Calculated properties

Ta in Im-3m, +1% biaxial strain in the (001) plane
functional: r2SCAN
electronic DOS in a window of about ±0.2 eV centered on the Fermi energy: 1.266 states/eV per atom
average Fermi velocity: 6.113 10⁵ m/s
polarization-averaged intraband plasma energy: 8.777 eV
bare in-plane plasma frequency ωp,ab: 8.680 eV
bare c-axis plasma frequency ωp,c: 8.968 eV
orientation-averaged ρλ product: 4.368 10⁻¹⁶ Ω m²
measured: unstrained Ta (Im-3m): plasma energy = 7.2 eV (295 K, Drude fit), plasma energy = 6.2 eV

AgCuHgI4 in I-4, No. 82
functional: Slack's formula on r2SCAN+rVV10's elastic constants
Slack-model lattice thermal conductivity κL at 300 K: 0.4 W/(m·K)

zinc-blende BeTe, temperature: 300, carriers: holes, doping: 19
functional: r2SCAN
inverse hole lifetime due to polar phonons in the impurity-free crystal at 300 K: 7.6 per ps
ε∞ (AMSET input): 6.9
εs (AMSET input): 8.2
effective POP energy: 62 meV
longitudinal (P-wave) modulus fed into AMSET: 116 GPa

zinc-blende AlAs in F-43m
functional: GFN1-xTB (tight binding)
V/N: 22 A^3/atom
measured: volume = 22.67 Å³/atom (diffraction)

ScNb3WSe8 in P63/mmc, No. 194
functional: r2SCAN
static relative permittivity: 17

β-cristobalite SiO2 in I-42d, No. 122, ε_[001] = +2%, uniaxial
functional: r2SCAN
direction-averaged hole mass mh (harmonic mean): 3.203 m₀

BaOs2O6 in P-31m, No. 162
functional: r2SCAN
maximum local moment m_max: 1.16 Bohr magnetons
saturation magnetisation μ_0M_s: 0.00 T
energy by which FM order is favored over the best competing order: -281 meV per magnetic atom

La3Br2 in P-3m1, No. 164
functional: r2SCAN+rVV10
mass per unit volume: 5.46 g/cm3
E_compound − E_competing phases: 157 meV per atom
cohesion energy: 4.26 eV per atom
DOS at EF: 0.42 per eV per atom

ordered AgTe0.5S1.5 in Cc, No. 9
functional: r2SCAN+rVV10
V/N: 23 A^3/atom
measured: volume = 22.90 Å³/atom (diffraction)

LiCaPd2H6 in Fm-3m
functional: PBEsol
V/N: 9 A^3/atom

LaNiO3 in R-3c, j: 0.5, double counting: following, kelvin: 600
functional: PBEsol+DMFT at 600 K with J = 0.5 eV
magnetic-ion character at the poorer band edge in DMFT, set to 0 if gapless or if a wide band determines the gap: 0.0 %

Rb2AgInBr6 in Fm-3m, on the lattice of Cs2AgInBr6
functional: PET-OMAD-S (machine-learned potential)
VRH shear modulus G: 8.26 GPa
Young's modulus E in the Hill approximation: 22.26 GPa
single-crystal elastic constant C11: 40.18 GPa
single-crystal elastic constant C12: 16.36 GPa
single-crystal elastic constant C44: 6.44 GPa
Poisson's ratio (Hill): 0.347

zinc-blende BP in F-43m, at 3 GPa
functional: PBEsol
direction-averaged hole mass mh (harmonic mean): 0.277 m₀

K2NbO3(OH) in Cc, No. 9
functional: HSE06
calculated bandgap energy: 3.4 eV

Rb2SiH6 in Fm-3m, No. 225
functional: G0W0 from r2SCAN, before the exciton
one-shot GW bandgap before subtracting the exciton binding energy: 4.85 eV

HfTa3C4 in P4/mmm, No. 123
functional: r2SCAN
electronic DOS in a window of about ±0.2 eV centered on the Fermi energy: 0.295 states/eV per atom
VRH shear modulus G: 219.8 GPa
Young's modulus E in the Hill approximation: 534.1 GPa
single-crystal elastic constant C11: 589.2 GPa
single-crystal elastic constant C12: 206.9 GPa
single-crystal elastic constant C13: 142.0 GPa

Ra7O4I6 in C2/m
functional: r2SCAN+rVV10
E_form: -2.3 eV per atom

Na2HfSe3 in C2/m, gap: G0W0
functional: the Bethe-Salpeter equation (on r2SCAN's bands)
BSE binding energy of the lowest singlet exciton: 0.183 eV
energy of the first bright exciton relative to the lowest singlet: 135 meV
energy of the first non-dark singlet exciton relative to the lowest singlet: 135 meV

PrNiTeO6 in C2, No. 5, u: 7.0, j: 0.7, double counting: following, kelvin: 1200
functional: PBEsol+DMFT at 1200 K with U = 7 eV and J = 0.7 eV, paramagnetic
remark: 4f levels left out; 4f moments left out
gap in the paramagnetic DMFT spectral function: 1.1 eV
maximum persistent local moment μ_loc (one Cartesian component, paramagnetic DMFT): 1.8 Bohr magnetons
largest DMFT instantaneous on-site magnetic moment (z component): 1.81 Bohr magnetons

Sc4Se4S in P-1, No. 2
functional: r2SCAN
net magnetization: 0.0 μ_B/atom

rock-salt MgS in Fm-3m, No. 225
functional: revTPSS
V/N: 18 A^3/atom
measured: volume = 17.61 Å³/atom (diffraction)

TiP-type ZrAs, +2% (0001) biaxial strain
functional: PBEsol
electronic DOS in a window of about ±0.2 eV centered on the Fermi energy: 0.331 states/eV per atom
energy difference ΔE with respect to the unstrained lattice: 8.811 meV per atom
mean in-plane normal stress in the tension-positive convention: 3.461 GPa

Mo3Ru2Al in P4/mmm, No. 123
functional: PBEsol
lowest ω_opt(Γ) (< 0 if imaginary): 92.78 cm-1

NaOH in Pmn21, No. 31
functional: r2SCAN
mass per unit volume: 1.91 g/cm3
measured: NaOH (Cmcm): density = 2.03 g/cm³